Simulation summary

GeTeTh (#139) by HSE06 with spin–orbit coupling -> undoped conductivity over relaxation time (300 K) 110 ×10¹⁸ per Ω m s, undoped conductivity over relaxation time (600 K) 160 ×10¹⁸ per Ω m s, undoped conductivity over relaxation time (900 K) 200 ×10¹⁸ per Ω m s
Ge4Pd5Sr2 (#64) by r2SCAN meta-GGA -> plasma frequency 2.65 eV, rms Fermi velocity 3.72 ×10⁵ m/s, resistivity times mean free path 27.7 ×10⁻¹⁶ Ω m², lowest plasma frequency 2.11 eV, highest plasma frequency 3.28 eV, resistivity times mean free path along best axis 19.0 ×10⁻¹⁶ Ω m²
GaMgO4Rh (#91) by r2SCAN meta-GGA -> bulk over shear modulus 2.57, longitudinal sound speed 7.01 km/s, transverse sound speed 3.55 km/s, mean sound speed 3.98 km/s, Debye temperature 536 K, minimum lattice thermal conductivity 1.6 W/(m K)
GaGe2Ni8 (#71) by r2SCAN meta-GGA -> bulk modulus 190 GPa
Au2Ga2HfZr (#187) by r2SCAN meta-GGA -> electrons per atom (filled shells, Ga 4s) 1.2, band centre from the Fermi level (filled shells, Ga 4s) -7.33 eV, electrons per atom (filled shells, Ga 4p) 2.6, band centre from the Fermi level (filled shells, Ga 4p) -3.40 eV
CdHg2Se5Zn2 (#160), biaxial ε∥ = +3.6%, (0001) plane by DFT (PBEsol) -> energy relative to the unstrained cell 18.21 meV/atom, mean in-plane stress, positive in tension 3.024 GPa
AgSn2Te4 (#166) by r²SCAN+rVV10 -> bulk modulus 37 GPa
LiGaO2 (I-42d), (110) surface, 7.9 Å film by HISS -> calculated smallest direct gap 5.275 eV; vs measured: bulk LiGaO2 (Pna21): band gap 5.6 eV (powder, optical band gap)
PdSb2U (#129) by r2SCAN meta-GGA -> states at Fermi level with spin-orbit coupling 0.41 per eV per atom
Rb3Ce(BO3)2 (P-3m1) by r²SCAN+U -> energy above hull 0.0 meV/atom, density 4.17 g/cm³
AgAu2CaZn2 (#164), (11-20) facet, 8.9 Å slab by PET-OMAD-S (machine-learned potential) -> surface energy 1.0 J/m2
CuInY (#194) by DFT (PBEsol) -> lowest optical phonon at the zone centre (negative if imaginary) 35.91 cm⁻¹